Simulation summary

According to r²SCAN+rVV10, GaMn2V in I4/mmm (remark: doubtful) has a density of states within about 0.4 eV of the Fermi energy of 0.470 states/eV per atom, a spin polarization near EF of 3.79 % and a largest local spin magnetic moment μ_spin of 3.439 μB. When GaMn2V (Fm-3m) is measured, the ordered moment is -1.28 μB (for Mn, 295 K, neutron diffraction at room temperature).
According to DFT-LDA, Al8Ni4PtCo in P2/m has a density of states within about 0.4 eV of the Fermi energy of 0.295 states/eV per atom.
At the HSEsol+SOC level, Sc6S5 in C2/m shows a density of states within about 0.4 eV of the Fermi energy of 0.384 states/eV per atom.
At the DFT (PBEsol) level, substitutional sodium on the chromium site (NaCr) in MoSi2-type AlCr2 (1 in every 18 substituted) shows a density of states within about 0.4 eV of the Fermi energy of 0.769 states/eV per atom.